Simulation summary

Q: What does HLE16 give for C2H8MnN2O4Te2 [P21/c, No. 14] (at 8 GPa)?
A: The total magnetic moment per atom is 0.3 μB per atom.

Task: estimate the r2SCAN result for RbScSeTe [P1, No. 1] (remark: doubtful).
Answer: electron band mass 0.71 m0

Q: What does r2SCAN give for BeNNa [I41/acd, No. 142]?
A: The bulk elastic modulus is 81 GPa.

Task: estimate the HSE06 result for Li3Mg(CO3)(PO4) [P21].
Answer: calculated lowest direct bandgap 7.49 eV and calculated E_g (with SOC) 7.49 eV

Task: estimate the HSE06 result for a V_Se^0 center (site 3 of 7) in ordered W0.75Mo0.25S0.25Se1.75 [Pm, No. 6] (24-atom cell).
Answer: calculated maximum gap around the Fermi energy 1.070 eV and calculated occupied-unoccupied gap 1.070 eV

Task: estimate the r2SCAN+rVV10 result for Fm-3m BaSe(100) on P213 RuGe(100).
Answer: work of separation W_sep 1.43 J/m^2, shortest nearest-neighbor distance across the interface 2.54 Å and interfacial dipole -1.20 eV

When unstrained CdS (F-43m) is measured, the volume is 24.81 Å³/atom (diffraction).
Q: What does r2SCAN give for zinc-blende CdS [F-43m] (+1% uniaxial strain along [001])?
A: The V/N is 25 A^3/atom.

Task: estimate the r2SCAN + spin-orbit coupling result for holes in ordered Hg0.25Cd0.75Te [I-42m, No. 121] (remark: The undoped crystal's own electrons and holes change the coefficient by 10 μV/K or more up to 10¹⁸ per cm³ at 600 K and up to 10¹⁹ at 900 K, and the second set's often at heavier doping and lower temperature too. Those values hang on the gap, and on giving electrons and holes the same relaxation time. r2SCAN usually makes a gap too narrow. HSE06 gives these bands a gap of 0.87 eV).
Answer: 900 K Seebeck coefficient when doped to 1e+18 carriers per cubic centimeter 34 μV K⁻¹, 900 K Seebeck coefficient when doped to 1e+19 carriers per cubic centimeter 396 μV K⁻¹, 900 K Seebeck coefficient when doped to 1e+20 carriers per cubic centimeter 226 μV K⁻¹ and 900 K Seebeck coefficient when doped to 1e+21 carriers per cubic centimeter 89 μV K⁻¹

Q: What does r2SCAN give for CaSe2 [I4/mcm, No. 140]?
A: The Se 4p electron count per atom (filled states) is 4.7 and the Se 4p-band center vs. VBM (occupied states) is -3.35 eV.

Q: What does r2SCAN give for InPt2Sc4 [P63/mmc, No. 194]?
A: The mean net atomic charge of Sc from Bader analysis is 1.52 e, the mean net atomic charge of Pt from Bader analysis is -2.17 e and the mean net atomic charge of In from Bader analysis is -1.76 e.

Task: estimate the r2SCAN with HSE06 band edges result for a Mn_Sn center in AgAsO5Sn [C2/c, No. 15] (in equilibrium with the phases into which the crystal would decompose) (remark: further charges may be stable).
Answer: formation energy E_f of the defect with charge -1 for a Fermi level at the top of the valence band 1.87 eV

Task: estimate the PET-OMAD-S (machine-learned potential) result for AlC4HfTa2 [Pmmm, No. 47] (remark: without LO-TO splitting).
Answer: highest optical phonon frequency at Γ 734 cm^-1

Q: What does r2SCAN+rVV10 give for AgAlLa2Te5 [Cmc21, No. 36]?
A: The average Bader volume per Ag atom is 20.9 Å3, the average Bader volume per La atom is 23.4 Å3, the average Bader volume per Al atom is 8.3 Å3 and the average Bader volume per Te atom is 39.4 Å3.

Q: What does r2SCAN+U+rVV10 give for Br2CoFRb [P21/m, No. 11]?
A: The electron band mass is 22.00 m0.

Task: estimate the r2SCAN+U+rVV10 result for V3O7 [Pmmn].
Answer: average phonon frequency of the V atoms 359 cm^-1 and average phonon frequency of the O atoms 457 cm^-1

Q: What does r2SCAN give for BaLa2O5Pd [P4/mbm, No. 127]?
A: The Ba 5p electron count per atom (filled states) is 5.9, the Ba 5p-band center vs. VBM (occupied states) is -11.73 eV, the La 5d electron count per atom (filled states) is 1.2, the La 5d-band center vs. VBM (occupied states) is -2.73 eV, the La 4f electron count per atom (filled states) is 0.2 and the La 4f-band center vs. VBM (occupied states) is -1.77 eV.

Q: What does HSE06 give for BiNa2O6Ta [R3, No. 146]?
A: The calculated lowest direct band-gap energy E_dir is 3.209 eV.

Q: What does DD-RSH-CAM give for a V_S center in BaGeS4Si [P21/m, No. 11] (site 4f at 0.29 0.5 0.59) (remark: further charges may be stable)?
A: The (2+/0) CTL above the VBM is 1.74 eV, the (2+/0) CTL below the CBM is 2.25 eV, the (0/−) CTL above the VBM is 3.19 eV, the (0/−) CTL below the CBM is 0.81 eV, the (−/2−) CTL above the VBM is 3.59 eV and the (−/2−) CTL below the CBM is 0.41 eV.

Task: estimate the HSE06 with r2SCAN's spin-orbit shift result for the InOBr/MoSi2N4 vdW heterojunction.
Answer: calculated band gap of MoSi2N4 2.40 eV and calculated band gap of InOBr 3.65 eV

Task: estimate the GW (G₀W₀@r2SCAN) result for AlCOY [P63mc, No. 186].
Answer: calculated lowest direct bandgap 3.40 eV, Z_VBM 0.77, quasiparticle renormalization factor Z at the CBM 0.80, calculated E_g (with SOC) 2.53 eV and calculated SOC-corrected minimum direct gap 3.40 eV

Q: What does PBE0 give for the Al_Zn–V_In complex in IGZO (InGaZnO4) [P2/m, No. 10] (an ordered alloy) (remark: Al_Zn–v_In(+1) can rearrange into a lower defect; the host may rearrange around Al_Zn–v_In(+1); Al_Zn–v_In can rearrange into a lower defect)?
A: The (+/−) CTL above the VBM is 1.49 eV.

Task: estimate the r2SCAN + spin-orbit coupling result for electrons in ordered Zr0.5Ti0.5O2 [P1, No. 1] (remark: The electrons are so heavy that they may hop rather than move in bands, which the calculation assumes).
Answer: 900 K Seebeck coefficient when doped to 1e+18 carriers per cubic centimeter -809 μV K⁻¹, 900 K Seebeck coefficient when doped to 1e+19 carriers per cubic centimeter -611 μV K⁻¹, 900 K Seebeck coefficient when doped to 1e+20 carriers per cubic centimeter -412 μV K⁻¹ and 900 K Seebeck coefficient when doped to 1e+21 carriers per cubic centimeter -215 μV K⁻¹

Q: What does r2SCAN give for PtRhTa2 [P4/mmm, No. 123]?
A: The reflectivity for light of wavelength 450 nm is 55 %, the reflectivity for light of wavelength 550 nm is 60 %, the reflectivity for light of wavelength 633 nm is 57 % and the reflectivity for light of wavelength 650 nm is 56 %.

Task: estimate the r2SCAN+rVV10 result for ordered W0.75Mo0.25Se2 [P-6m2, No. 187] (at 300 K).
Answer: median v_g of heat-carrying phonons along the direction of lowest κ 1.3 km/s and median phonon lifetime (heat-carrying modes, minimum-κ direction) 220 ps

Task: estimate the r2SCAN result for Ge5ScV5 [C2/m, No. 12].
Answer: first-neighbor distance r(V–Ge) 2.45 Å, shortest Ge–Ge distance 2.49 Å and first-neighbor distance r(Sc–Ge) 2.65 Å

Q: What does Meep, on r2SCAN give for CdLi2Sn [Fm-3m, No. 225]?
A: The ER of the wire-grid polarizer (WGP) at 365 nm is 22.0 dB and the wire-grid polarizer transmittance at 365 nm is 73 %.

Task: estimate the r2SCAN result for the (11-20) surface of BeSe [R3m].
Answer: surface IP 6.3 eV

Q: What does r2SCAN give for InPS4 [I-4, No. 82] (remark: signs depend on the cell's orientation)?
A: The piezoelectric constant e14 is -0.03 C/m², the piezoelectric constant e15 is -0.03 C/m², the piezoelectric constant e31 is -0.22 C/m² and the piezoelectric constant e36 is -0.22 C/m².

Task: estimate the HSE06 result for the (010) facet of Gd2OS2 [P21/c, No. 14] (10.4 Å film).
Answer: surface electron affinity χ 3.2 eV

Q: What does r2SCAN give for ordered Sn0.5Ge0.5 [P-6m2, No. 187] (-1% uniaxial strain along [0001])?
A: The mean lateral strain ε_lat is 0.153 %.

Task: estimate the r2SCAN+rVV10 shifted to the HSE06 gap result for Cs4F2H3K [Immm, No. 71].
Answer: zero-frequency electronic refractive index 1.65, ion-clamped dielectric constant 2.71, real refractive index (589 nm) 1.68, birefringence in the long-wavelength limit 0.007, birefringence (λ = 589 nm) 0.007 and Abbe's number 23

Task: estimate the r2SCAN result for Ca2Rh2As [Fdd2].
Answer: small-sphere absorption in water over the 400–700 nm range 18 μm²/μm³ and small-sphere absorption in water over the 700–1350 nm range 5.6 μm²/μm³